r2SCAN gives the Fe5Ga(110) surface in Cmmm, orthorhombic (top layer Fe, then Fe, Fe, Fe and Fe and, on the other side, top layer Ga, then Fe) a mean surface energy of 2.33 J/m² and a mean tensile surface stress averaged over directions of 2.1 N/m.

r2SCAN+U predicts that CoFeO(PO4) in Pnma, orthorhombic has a gap slope with pressure of 3.7 meV/GPa, a computed gap slope with log volume of -0.55 eV, a log moment slope with log volume of 0.07 and a hydrostatic bulk modulus of 150 GPa.

r2SCAN gives La2CoCuGe4 in Amm2, orthorhombic (remark: metallic, and in good metals electrons carry most of the heat) a bulk over shear modulus of 1.78, a longitudinal sound speed of 4.67 km/s, a transverse sound speed of 2.65 km/s, a mean sound speed of 2.94 km/s, a Debye temperature of 324 K and a minimum lattice thermal conductivity of 0.76 W/(m K).

r2SCAN gives Ti2WPt in P4/mmm, tetragonal a states at the Fermi level per eV per atom of its element (Ti 3d) of 0.56, a states at the Fermi level per eV per atom of its element (W 5d) of 0.84 and a states at the Fermi level per eV per atom of its element (Pt 5d) of 0.25.

PBEsol predicts that Tb3PS2 in Immm, orthorhombic (remark: 4f levels left out) has a computed band gap of 0.00 eV.

vdW-DF-cx predicts that filled skutterudite LaRu4Sb12 has a lattice constant a of 9.291 Å. Experimentally, it has a = 9.27 Å (filled skutterudite).

r2SCAN gives Sc8BiSb5 in I-4, tetragonal a volume of 23.9 Å³/atom.

r2SCAN with HSE06 band edges gives interstitial H in Bi14O16(SeO4)5 in C2, monoclinic an emission width at 300 K (electron capture at charge 0) of 0.73 eV.

Boltzmann equation in the hybrid HSE06+D3 gives GePS in Pnna, orthorhombic (remark: relaxed again to a c axis 9% shorter than its try's) a ratio of the lattice thermal conductivity in HSE06 at 300 K in the best direction to that in the worst of 6.5, a share of the lattice thermal conductivity that is tunnelling between modes at 300 K by the Boltzmann equation in HSE06 of 2.39 %, a mean width of the phonons, as a share of their frequency, in HSE06 at 300 K of 0.6 %, a lattice thermal conductivity in HSE06 at 300 K in the worst direction of 1.57 W/(m K) and a mean lattice thermal conductivity at 300 K by the Boltzmann equation in HSE06 of 6.98 W/(m K).

r2SCAN predicts that Sc3Ni8Pd in R3m, rhombohedral has a nearest neighbours (Ni–Ni) of 2.37 Å, a nearest neighbours (Sc–Ni) of 2.69 Å and a nearest neighbours (Ni–Pd) of 2.75 Å.

HSE06+BSE predicts that Mg3CrO6 in R3, rhombohedral has a binding energy of the lowest direct exciton of 0.609 eV, an energy of the lowest bright exciton of 1.718 eV and an onset of strong absorption (10 per μm) of 1.587 eV.

PBEsol predicts that HoCo3Cu2 in P6/mmm, hexagonal has a current weighted mean free path at 300 K of 5.2 nm and a size of the currents spin polarisation of 0.0 %.

r2SCAN gives TiRhIrAl in F-43m, cubic a magnetisation of 0.17 T and a spin polarisation at Fermi level of 25 %.

r2SCAN+rVV10 gives the Cu3GeS4(010) surface in Pmn21, orthorhombic a surface energy of 0.50 J/m2.

HSE06 predicts that HfRh in Pm-3m, cubic has an energy of formation of -0.98 eV/atom. Experiment gives it a formation enthalpy of -191.6 kJ/mol (experimental value quoted from Topor and Kleppa).

r2SCAN gives RhIr2Cu in C2/m, monoclinic a unscreened plasma energy of free electrons of 6.12 eV, a least unscreened plasma energy over polarisations of 3.66 eV, a plasmonic quality −ε1/ε2 at 633 nm of 0.81, a sunlight absorbed by an opaque piece of 22 %, a daylight through a 10 nm film of 12 % and a width of hyperbolic range of 0.00 eV.

r2SCAN+rVV10 gives GeTeSe in P1, triclinic a mean phonon frequency (Ge) of 185 cm-1, a mean phonon frequency (Te) of 97 cm-1 and a mean phonon frequency (Se) of 128 cm-1.

r2SCAN+U gives SrV10O15 in Cmce, orthorhombic a computed band gap of 0.84 eV.

r2SCAN predicts that BaMnS3 in Pnma has a mean Bader basin volume (Ba) of 26.2 Å³, a mean Bader basin volume (Mn) of 8.9 Å³ and a mean Bader basin volume (S) of 25.9 Å³.

HSEsol predicts that AlBAsSb in R3m, rhombohedral (under an applied pressure of 2 GPa) has a density of states within about 0.2 eV of the Fermi level of 0.232 states/eV per atom and a mean Fermi velocity of 11.72 10⁵ m/s.

r2SCAN predicts that Sc2Ru5ZnSi2 in P4/mbm, tetragonal has an energy of formation of -0.60 eV/atom.

r2SCAN gives LiLa2OsO6 in P21/c, monoclinic an elastic constant (C46) of 4.8 GPa.

HSE06 gives Cs2NaTlAs2 in Ibam, orthorhombic a computed band gap of 1.11 eV.

r2SCAN gives the B2 ScPt(221) surface a work function of 3.38 eV.